formula & symmetry & case & functional & remark & result & measured \\
\hline
hexagonal CsTc3Te3 & P6_3/m, no. 176 & - & r2SCAN+rVV10 & the magnetic order is undecided & largest atomic magnetic moment 0.83 Bohr magnetons; ferromagnetic stabilization energy relative to the lowest competing magnetic order -1 meV per magnetic atom & - \\
orthorhombic CsBaCl3 & Pnma, no. 62 & - & r2SCAN+rVV10 & - & volume 35.2 Å3/atom & - \\
triclinic Co19O20 & P1, no. 1 & - & r2SCAN+U & - & crystallographic density D_x 5.06 g/cm3; energy relative to competing phases 67 meV per atom & - \\
breithauptite (nickel monoantimonide) & - & -3% uniaxial strain along [0001] & PBEsol & - & volume 16.6 Å3/atom & unstrained NiSb (P63/mmc): volume = 17.22 Å³/atom (diffraction) \\
tetragonal RbLi(N3)2 & I4/mcm, no. 140 & - & r2SCAN & - & crystallographic density D_x 2.18 g/cm3; energy relative to competing phases 38 meV per atom; cohesive energy E_c 4.04 eV/atom & - \\
rhombohedral K2SnGeBr6 & R3, no. 146 & - & r2SCAN+rVV10 & - & crystallographic density D_x 3.53 g/cm3; energy relative to competing phases 42 meV per atom; cohesive energy E_c 3.03 eV/atom & - \\
hexagonal RuCu & P-6m2, no. 187 & - & PET-OMAD-S (machine-learned potential) & - & bulk modulus 226 GPa & - \\
rhombohedral Re7Tc2 & R-3m, no. 166 & - & r2SCAN & - & net magnetization 0.00 μ_B/atom & - \\
α-GeTe & R3m & at 1 GPa & PBEsol & - & bulk modulus 50 GPa & GeTe (R3m) at ambient pressure: bulk modulus = 35 GPa (synchrotron powder XRD in a diamond anvil cell) \\
cubic Ba2HfGeO6 & Fm-3m, no. 225 & - & r2SCAN & - & crystallographic density D_x 7.88 g/cm3; energy relative to competing phases 44 meV per atom; cohesive energy E_c 6.17 eV/atom & - \\
ScInN2 & P-4m2 & - & PBE & - & volume 15.3 Å3/atom & - \\
cubic MnFeCoGe & F-43m, no. 216 & - & r2SCAN & - & crystallographic density D_x 8.82 g/cm3; energy relative to competing phases 129 meV per atom; cohesive energy E_c 4.20 eV/atom; density of states at the Fermi level 0.48 per eV per atom & - \\
hcp elemental magnesium & - & +1% biaxial strain in the (0001) plane & PBE+D3 & - & wavenumber of the lowest-lying optical phonon at the Brillouin zone centre (negative if imaginary) 126.0 cm⁻¹ & - \\
orthorhombic CrPSe2S & Fdd2, no. 43 & - & PBE & - & volume 22.6 Å3/atom & - \\
Pb2ZnSTe2 & P-3m1 & - & PET-OMAD-S (machine-learned potential) & - & G_Hill 21.53 GPa; VRH Young's modulus 56.64 GPa; C11 74.91 GPa; C12 39.75 GPa; C13 36.51 GPa; C33 84.62 GPa & - \\
orthorhombic RbKPtP2 & Cmcm, no. 63 & - & HSE06 & - & calculated lowest direct bandgap 1.51 eV; calculated band gap with SOC 1.38 eV & - \\
monoclinic PbGeP2Se6 & P2_1, no. 4 & - & r2SCAN & - & volume 26.8 Å3/atom & - \\
tetragonal CsClF & I4/mcm, no. 140 & - & r2SCAN & - & net magnetization 0.00 μ_B/atom & - \\
orthorhombic Nb3CoB4 & Immm, no. 71 & - & PBE & - & bulk modulus 241 GPa & - \\
LiBeAs & P4/nmm & - & HSE06 & - & calculated electronic band gap 1.56 eV & - \\
β′-AuZn & - & - & revPBE & - & volume 16.5 Å3/atom & volume = 16.23 Å³/atom (diffraction) \\
tetragonal Cs3FeCl2F4 & P4/mmm, no. 123 & - & r2SCAN & - & calculated lowest direct bandgap 1.32 eV & - \\
zinc-blende AlP & F-43m & +2% uniaxial strain along [111], other dimensions held & GW (G₀W₀@PBE) & - & calculated smallest direct gap 3.861 eV & unstrained AlP (F-43m): smallest direct gap = 3.6 eV (298 K, at zone centre) \\
hexagonal Ca2NI & P6_3/mmc, no. 194 & - & HSE06 & - & calculated lowest direct bandgap 3.45 eV & - \\
Cu2AuGa & P4/nmm & - & r2SCAN & - & E_f -0.08 eV/atom & - \\
cubic KLaTe2 & Fd-3m, no. 227 & - & PBE & - & crystallographic density D_x 4.57 g/cm3; energy relative to competing phases 8 meV per atom; cohesive energy E_c 3.97 eV/atom & - \\
monoclinic hafnium trisulphide (HfS3) & P2_1/m, no. 11 & -3% uniaxial strain along [001] & PBE+D3(BJ) & - & calculated electronic band gap 1.08 eV & unstrained HfS3 (ZrSe3 type, P21/m): optical gap = 1.95 eV (diffuse reflectance spectroscopy) \\
FeSi-type PtAl & - & - & r2SCAN & - & crystallographic density D_x 12.70 g/cm3; energy relative to competing phases -82 meV per atom; cohesive energy E_c 5.75 eV/atom; density of states at the Fermi level 0.14 per eV per atom & density = 12.8 g/cm³ (X-ray) \\
B1 hafnium(IV) carbide & - & +4.5% shear strain between [001] and [110] & PBE & - & wavenumber of the lowest-lying optical phonon at the Brillouin zone centre (negative if imaginary) 406.3 cm⁻¹ & - \\
Cs4TeO5 & I4 & - & HSE06 & - & calculated lowest direct bandgap 3.41 eV; crystallographic density D_x 5.01 g/cm3; energy relative to competing phases -63 meV per atom & - \\
monoclinic GaAl2NSb2 & Cm, no. 8 & - & PBEsol & - & wavenumber of the lowest-lying optical phonon at the Brillouin zone centre (negative if imaginary) 49.05 cm⁻¹ & - \\
HfAs2 & Pnma & - & r2SCAN+rVV10 & - & E_f -0.88 eV/atom & - \\